formula & space group & theory & result & lab value \\
\hline
W10O3N15 & Cm & a learned potential, quasi-harmonic to first order, at constant pressure, on a structure that the potential relaxed and DFT didn't & constant-pressure heat capacity at room temperature from a machine-learning potential 448 J/(mol K) & - \\
Ca-Y-Au-Ga compound CaYAu$_{2}$Ga$_{4}$ & Amm2, #38 & r²SCAN & E_above_hull 11 meV per atom; cohesive energy 3.73 eV/atom; N(E$_{F}$) 0.22 per eV per atom; Sommerfeld constant without mass enhancement 4.08 mJ/(mol K²); ρ$_{calc}$ 8.67 g/cc; formation energy with SOC -0.702 eV/atom & - \\
wurtzite GaN & - & r²SCAN & equilibrium volume at room temperature 11.47 Å^3/atom; crystal density (300 K) 6.06 g/cc; static-lattice bulk modulus 197 GPa; bulk modulus at 0 K 192 GPa; bulk modulus at room temperature 191 GPa; constant-pressure heat capacity at room temperature 35.2 J/(mol K) & volume 11.52 Å³/atom (diffraction), density 6.1 g/cm³ (wurtzite, 300 K), bulk modulus 207 GPa (wurtzite, single crystal, X-ray diffraction), heat capacity 36 J/(mol K) \\
Pd2Si & P-62m & r²SCAN & C$_{v}$(50 K) 21.9 J/(mol K); C$_{v}$(100 K) 44.7 J/(mol K); C$_{v}$(200 K) 63.3 J/(mol K); C$_{v}$(298 K) 69.0 J/(mol K); C$_{v}$(600 K) 73.2 J/(mol K); C$_{v}$(1000 K) 74.4 J/(mol K) & - \\